DFT results

C₁₆H₂₈MnN₁₀O₁₀ in P1̄
functional: r²SCAN+rVV10
mean atomic volume: 9 A^3/atom

V₂MoAl in Ama2
functional: DFT-PBEsol
mean atomic volume: 14 A^3/atom

Ba(NH₃)₂Br₂ in R3̄m
functional: r²SCAN+rVV10
mean atomic volume: 14 A^3/atom

Na₂PuSnSe₄ in P2/m
functional: r²SCAN+rVV10
mean atomic volume: 26 A^3/atom

La₂GaN₂ in P2₁/m
functional: DFT-r2SCAN
mean atomic volume: 18 A^3/atom

ordered Mg₀.₅Hg₀.₅Te in Pmn2₁, pressure: 1 GPa
functional: DFT-PBEsol
mean atomic volume: 33 A^3/atom

ZrTi₂CuN in P4/mmm
functional: DFT (LDA)
mean atomic volume: 14 A^3/atom

AgC₃ON₃ in Pbca
functional: r²SCAN+rVV10
mean atomic volume: 14 A^3/atom
experiment: volume = 14.85 Å³/atom (296 K, diffraction)